Simulation summary

r²SCAN+rVV10 gives a pair of Bi_Te and Te_Bi antisite defects in rhombohedral bismuth telluride (charge: 0) an energy to exchange two nearby atoms of 1.37 eV.

r²SCAN predicts that a dilute Si dopant in CaAu3Ga (#205) (remark: it replaces Ga; with a chemical potential of -0.59 eV for the replaced atom) has a heat of solution from its element of -0.17 eV.

HSE06 predicts that C16H20B2N2 (P21/c) has a theoretical least direct gap of 2.51 eV.

r²SCAN+rVV10 predicts that Na3LaY2Se6 (#12) has an electron density of states mass of 1.3 m_e, an effective density of conduction states at 300 K of 3.8e+19 per cm³, a distance to the next conduction band of 0.32 eV, a hole mass of 1.2 m_e, a hole density of states mass of 3.0 m_e and an effective density of valence states at 300 K of 1.3e+20 per cm³.

r²SCAN+rVV10 gives amorphous 75ZrO2·25Nb2O5 (remark: a learned potential made the glass) a density of 5.16 g/cm³.

r²SCAN+rVV10 gives the 121Sb Mössbauer parameters of MnSbSe2Br (#62) an isomer shift against InSb (Sb) of -6.11 mm/s, a quadrupole coupling (Sb) of 7.70 mm/s, a field gradient Vzz (Sb) of -17.6 ×10²¹ V/m² and a field gradient's asymmetry (Sb) of 0.06.

r²SCAN+rVV10 gives Y2Ag2USe6 (#2) an electron density of states mass of 2.1 m_e, an effective density of conduction states at 300 K of 7.7e+19 per cm³, a distance to the next conduction band of its spin of 0.19 eV, a distance to the conduction bottom of the other spin of 0.62 eV, a hole mass of 5.3 m_e and a hole density of states mass of 4.8 m_e.

r²SCAN gives MgRh3Ga2 (#123) a states at the Fermi level per eV per atom of its element (Rh 4d) of 0.30, a states at the Fermi level per eV per atom of its element (Ga 4s) of 0.014 and a states at the Fermi level per eV per atom of its element (Ga 4p) of 0.086.

r²SCAN with HSE06 band edges predicts that Al vacancy in alpha-AlF3 (R-3c) has an emission width at 300 K (electron capture at charge -2) of 0.96 eV.

optB88-vdW predicts that SrSn2As2 (#12) has a volume of 30 Å³ per atom. Experiment gives SrSn2As2 (R3m) a volume of 27.27 Å³/atom (diffraction).

r²SCAN predicts that Rh3Ru5 (#10) has a formation energy of 0.1 eV per atom.

r²SCAN predicts that Sc6Al2CO (#225) has a field gradient Vzz (Sc) of -6.13 ×10²¹ V/m², a field gradient's asymmetry (Sc) of 0.00, a quadrupole coupling size (Sc) of 32.6 MHz, a highest NQR line (Sc) of 6.99 MHz, a field gradient Vzz (Al) of 0.00 ×10²¹ V/m² and a field gradient Vzz (C) of 0.00 ×10²¹ V/m².

r²SCAN predicts that Mg3Pt (#194) has a formation energy of -0.6 eV per atom. In experiments on Mg3Pt (P63cm), the formation enthalpy is -215.6 kJ/mol (powder, 298 K, solution calorimetry).

PET-OMAD-S (machine-learned potential) gives ordered In0.25Ga0.75As0.5Sb0.5 (#38) (under 6 GPa pressure) (remark: without LO-TO splitting) a highest zone-center phonon of 265 cm⁻¹.

r²SCAN with HSE06 band edges gives Mg replacing Pr in NaPr(SeO4)2 (#2) (remark: 4f levels left out) a transition level above valence band (+1/-1) of 0.89 eV and a transition level below conduction band (+1/-1) of 4.89 eV.

rMS-RPBEl gives CoPtAgCu (#25) a density of states within about 0.2 eV of the Fermi level of 0.594 states/eV per atom, a mean Fermi velocity of 4.532 10⁵ m/s, a spin polarisation near the Fermi level of -40.53 % and a largest spin moment on one atom of 2.102 μB.

PBEsol gives hexagonal Co2Ge (P63/mmc) a lowest optical phonon at the zone centre (negative if imaginary) of 77.19 cm⁻¹.

r²SCAN+rVV10 gives Cu3TiTe3Se (#160) a mean Bader basin volume (Cu) of 15.8 Å³, a mean Bader basin volume (Ti) of 10.8 Å³, a mean Bader basin volume (Te) of 35.4 Å³ and a mean Bader basin volume (Se) of 29.6 Å³.

r²SCAN predicts that the (11-20) face of CoAu2CuSn4 (#156) (film thickness 8.2 Å) has a surface energy of 1.0 J/m².

r²SCAN+rVV10 gives FrAgPaSe3 (#63) an electron mass (along a) of 3.2 m_e, an electron mass (along c) of 16 m_e and an electron mass (along b) of 36 m_e.

r²SCAN+rVV10 predicts that LaZnInSe3 (Pnma) has a formation energy of -1.3 eV per atom.

r²SCAN predicts that Mg3SiO4F2 (#62) has an isochoric specific heat at 298 K of 0.872 J/(g K).

r²SCAN+U gives Mn2Ti3Sn(PO4)6 (R3) a field gradient Vzz (Sn) of 0.73 ×10²¹ V/m² and a field gradient's asymmetry (Sn) of 0.00.

r²SCAN+rVV10 predicts that Li5Ir4F (R-3m) has a shear modulus of 64 GPa and a Young's modulus of 170 GPa.